Computed values

## CsAsCl4 [P21]
HSE06 results
computed E_gap: 3.72 eV

## rhombohedral Ba6H8S [R-3, #148]
r2SCAN results
computed E_gap: 0.00 eV

## monoclinic La2TaNbO8 [P2, #3], shear strain of +0.75% between the [100] and [010] directions
PBEsol results
computed E_gap: 3.48 eV

## tetragonal AgNiPdF6 [P42nm, #102]
HSE06 results
computed E_gap: 0.87 eV

## Sc3AsS3 [Cm]
HSE06 results
computed E_gap: 2.48 eV

## In4N3Sb [R3m]
HSE06 results
computed E_gap: 0.00 eV

## (101) tetragonal Ti2Co2Cu surface [P4/mbm, #127], 10.5 Å thick film
HSE06 results
computed E_gap: 0.00 eV

## ilmenite-type MgGeO3 [R-3]
HSE06 results
computed E_gap: 6.00 eV
lab value: MgGeO3 (Pbca): optical gap 5.68 eV (polycrystal, 295 K, diffuse reflectance)

## monoclinic Fe3PdNi6 [P21/m, #11]
HSE06 results
computed E_gap: 0.00 eV

## Mg2ZnTe3 [Cc]
HSE06 results
computed E_gap: 2.85 eV

## tetragonal TeI4 [I41/amd, #141], (001) plane strained biaxially by +2.4%, remaining dimensions unchanged
LDA results
computed E_gap: 1.59 eV

## L21 FeCo2Ge, ε_biax = +2% in the (001) plane
LDA results
computed E_gap: 0.00 eV

## monoclinic Ca2CrO4 [C2, #5]
HSE06 results
computed E_gap: 2.32 eV

## pyrochlore Lu2Ti2O7 [Fd-3m], at 3 GPa
PBEsol results
computed E_gap: 2.58 eV

## orthorhombic LaYMgO4 [Pbcm, #57]
r2SCAN results
computed E_gap: 3.93 eV

## cubic CaCu3Sn4O12 [Im-3, #204]
HSE06 results
computed E_gap: 3.16 eV

## tetragonal CuInGeS4 [I-4, #82]
DD-RSH-CAM results
computed E_gap: 2.90 eV

## mohite (Cu2SnS3), at 3 GPa
HISS results
computed E_gap: 1.47 eV

## rhombohedral Zn2InAlSeS4 [R3m, #160]
HSE06 results
computed E_gap: 1.98 eV

## tetragonal Mg6SiAl [P4/mmm, #123]
PBEsol results
computed E_gap: 0.00 eV

## tetragonal RbNaSe [P4/nmm, #129]
HSE06 results
computed E_gap: 2.97 eV

## tetragonal LaMnTiPb2 [I-4m2, #119]
PBEsol+DMFT results
remark: not the ground state
computed E_gap: 0.00 eV

## orthorhombic Ta5Pt [Cmmm, #65]
HSEsol results
computed E_gap: 0.00 eV

## zircon-type NbBO4
HSE06 results
computed E_gap: 4.30 eV